Calculated properties

Within DFT (r2SCAN), Mg4CdZnSbAs3 [P3m1] is found to have a theoretical density of 4.71 g cm⁻³, an energy above the lowest-energy combination of other phases of 53 meV per atom and a cohesive energy of 2.57 eV atom⁻¹.

Within r²SCAN+U, CuPdO₂ [I4₁/amd] is found to have a theoretical density of 7.18 g cm⁻³.

LiBaYSe₃ [Cmcm] was studied in r²SCAN+rVV10, where its theoretical density equals 4.97 g cm⁻³, its energy above the lowest-energy combination of other phases equals -25 meV per atom and its cohesive energy equals 4.85 eV atom⁻¹.

Co₃Ag₂Ni₃ [P3m1] was studied in DFT (r2SCAN), where its theoretical density equals 9.520 g cm⁻³, its nearest-neighbor distance averaged over all atoms equals 2.482 angstrom, its a-axis lattice constant equals 2.601 angstrom, its lattice parameter c equals 16.92 angstrom and its average nearest-neighbor distance at the 12-coordinate Ni site equals 2.579 angstrom.

ordered In₂.₅Ga₀.₅Se₄ [I4̄] was studied in DFT (r2SCAN), where its theoretical density equals 5.625 g cm⁻³, its nearest-neighbor distance averaged over all atoms equals 2.601 angstrom, its a-axis lattice constant equals 9.510 angstrom, its lattice parameter c equals 8.328 angstrom and its mean distance between the Se site and its first-shell neighbors equals 2.726 angstrom.

full-Heusler ScPd₂Sn was studied in DFT (r2SCAN), where its theoretical density equals 8.945 g cm⁻³, its nearest-neighbor distance averaged over all atoms equals 2.831 angstrom, its a-axis lattice constant equals 6.539 angstrom and its average nearest-neighbor distance at the 12-coordinate Pd site equals 2.977 angstrom. In the lab, it shows a = 6.509 Å (powder X-ray diffraction).

Within DFT (r2SCAN), zincblende MgTe (+1.2% uniaxial strain along [110]) is found to have a theoretical density of 3.727 g cm⁻³, a nearest-neighbor distance averaged over all atoms of 2.798 angstrom, a distance from tellurium to the closest atom in its first coordination shell of 2.798 angstrom, a largest Te–ligand distance in the first coordination shell of 2.804 angstrom and a mean ε_trans of -0.402 %. Measurements on unstrained MgTe (wurtzite, P63mc) find a density of 3.85 g/cm³.

Sn₁₁AsS₂₄ [R3̄] was studied in r²SCAN+rVV10, where its theoretical density equals 4.33 g cm⁻³, its energy above the lowest-energy combination of other phases equals 24 meV per atom and its cohesive energy equals 3.66 eV atom⁻¹.

RuTi₂O₆ [P312] was studied in DFT (r2SCAN), where its theoretical density equals 5.228 g cm⁻³, its nearest-neighbor distance averaged over all atoms equals 1.969 angstrom, its a-axis lattice constant equals 4.928 angstrom, its lattice parameter c equals 4.422 angstrom and its average nearest-neighbor distance at the 6-coordinate Ru site equals 1.985 angstrom.

Within DFT (LDA), ScSe₅ [Cmcm] is found to have a theoretical density of 5.07 g cm⁻³, an energy above the lowest-energy combination of other phases of 88 meV per atom and a total DOS at the Fermi energy of 0.24 per eV per atom.

Within DFT (r2SCAN), La₂PdAu₃Sn₄ [P4̄m2] is found to have a theoretical density of 10 g cm⁻³.

Within DFT (r2SCAN), ordered InSb₀.₇₅P₀.₂₅ [Cm] is found to have a theoretical density of 5.431 g cm⁻³, a nearest-neighbor distance averaged over all atoms of 2.706 angstrom, an a-axis lattice constant of 16.77 angstrom, a lattice parameter b of 4.513 angstrom, a lattice parameter c of 7.807 angstrom and an interaxial angle β in the conventional cell of 117.7 °.

Within r²SCAN+U+rVV10, FeGeF7 [P21/c] is found to have a theoretical density of 4.13 g cm⁻³ and an energy above the lowest-energy combination of other phases of 15 meV per atom.

Within r²SCAN+rVV10, RhTe₅ [Cmmm] (remark: elastically unstable) is found to have a theoretical density of 7.08 g cm⁻³.

Within DFT (r2SCAN), NiCo₃ [Pmmm] is found to have a theoretical density of 9.128 g cm⁻³, a nearest-neighbor distance averaged over all atoms of 2.468 angstrom, an a-axis lattice constant of 2.469 angstrom, a lattice parameter b of 3.501 angstrom, a lattice parameter c of 4.956 angstrom and an average nearest-neighbor distance at the 12-coordinate Co site of 2.474 angstrom.

Within DFT (r2SCAN), CuSe [P3̄m1] (no spin) is found to have a theoretical density of 6.01 g cm⁻³, a cohesive energy of 3.41 eV atom⁻¹ and a total DOS at the Fermi energy of 0.523 per eV per atom. Experiment gives CuSe (P63/mmc) a cohesive energy of 603 kJ/mol (heats of formation). Experiment gives CuSe (klockmannite, P63/mmc) a density of 6.122 g/cm³ (298 K, X-ray density).

KLu(C₂O₄)₂·4H₂O [I4₁/a] was studied in r²SCAN+rVV10, where its theoretical density equals 2.79 g cm⁻³.

Within DFT (r2SCAN), amorphous cobalt-niobium (80 at.% Co and 20 at.% Nb) (remark: a learned potential made the glass) is found to have a mass per unit volume of 8.91 g cm⁻³.

Li₃Ni₂RuO₆ [C2] was studied in r²SCAN+U, where its theoretical density equals 5.22 g cm⁻³ and its energy above the lowest-energy combination of other phases equals 6 meV per atom.

Ga₂Al₄N₃As₃ [Cm] was studied in DFT (r2SCAN), where its theoretical density equals 4.446 g cm⁻³, its nearest-neighbor distance averaged over all atoms equals 2.063 angstrom, its a-axis lattice constant equals 18.63 angstrom, its lattice parameter b equals 3.536 angstrom, its lattice parameter c equals 6.164 angstrom and its interaxial angle β in the conventional cell equals 108.9 °.

Within DFT (r2SCAN), Ta₃PdGa₂C [Fd3̄m] is found to have a theoretical density of 13.18 g cm⁻³, an energy above the lowest-energy combination of other phases of -22 meV per atom, a cohesive energy of 6.51 eV atom⁻¹ and a total DOS at the Fermi energy of 0.40 per eV per atom.

V₂SiO₆ [Cm] was studied in r²SCAN+U, where its theoretical density equals 3.89 g cm⁻³ and its energy above the lowest-energy combination of other phases equals 94 meV per atom.

Within a learned potential, amorphous Si45Ta43Y12 oxide is found to have a mass per unit volume of 4.747 g cm⁻³, a number density of 66.483 atoms/nm³ and a mean coordination of the cations of 4.921.

Within DFT (r2SCAN), K₄CdZnSn₂ [Cm] is found to have a theoretical density of 3.238 g cm⁻³, a nearest-neighbor distance averaged over all atoms of 3.176 angstrom, an a-axis lattice constant of 15.35 angstrom, a lattice parameter b of 10.88 angstrom, a lattice parameter c of 10.55 angstrom and an interaxial angle β in the conventional cell of 93.72 °.

a-Zr₀.₅₄Ta₀.₄₆ was studied in DFT (r2SCAN) (remark: a learned potential made the glass), where its density (d) equals 10.466 g cm⁻³, its average CN equals 12.46, its mean bond distance equals 3.107 angstrom and its per-atom formation energy equals 0.183 eV atom⁻¹.

BeZnPb₂Sb₂As₂ [P1] was studied in DFT (r2SCAN), where its theoretical density equals 6.562 g cm⁻³, its nearest-neighbor distance averaged over all atoms equals 2.463 angstrom, its a-axis lattice constant equals 6.047 angstrom, its lattice parameter b equals 6.056 angstrom, its lattice parameter c equals 7.426 angstrom and its Sb–neighbour distance averaged over the 4 closest atoms equals 2.734 angstrom.

Within r²SCAN+rVV10, C₂H₂BNF₄ [P2₁] (remark: elastically unstable) is found to have a theoretical density of 1.99 g cm⁻³.

Within DFT (r2SCAN), NdFe₂Al [Pmma] is found to have a theoretical density of 6.39 g cm⁻³, an energy above the lowest-energy combination of other phases of 44 meV per atom and a total DOS at the Fermi energy of 0.50 per eV per atom.

Within DFT (r2SCAN), Hf₃Cu₄Si₄ [Immm] is found to have a theoretical density of 9.38 g cm⁻³, an energy above the lowest-energy combination of other phases of 2 meV per atom, a cohesive energy of 5.38 eV atom⁻¹ and a total DOS at the Fermi energy of 0.40 per eV per atom.

Within r²SCAN+rVV10, non-crystalline Ge₀.₄₆Se₀.₃₈In₀.₁₆ (remark: a learned potential made the glass) is found to have a density (d) of 5.301 g cm⁻³, a Young's modulus of 45.495 GPa, an average CN of 3.427, a mean bond distance of 2.572 angstrom and a per-atom formation energy of -0.165 eV atom⁻¹.

La₂O₂(SO₄) [C2/c] was studied in DFT (r2SCAN), where its theoretical density equals 5.45 g cm⁻³, its energy above the lowest-energy combination of other phases equals -122 meV per atom and its cohesive energy equals 6.04 eV atom⁻¹. In the lab, La2O2(SO4) (C2/c) shows a density of 5.56 g/cm³ (directly measured density, not X-ray).

TaSi₃C₄ [R3m] was studied in DFT (r2SCAN), where its theoretical density equals 5.746 g cm⁻³, its nearest-neighbor distance averaged over all atoms equals 1.920 angstrom, its a-axis lattice constant equals 3.143 angstrom, its lattice parameter c equals 31.73 angstrom and its average nearest-neighbor distance at the 4-coordinate Ta site equals 2.069 angstrom.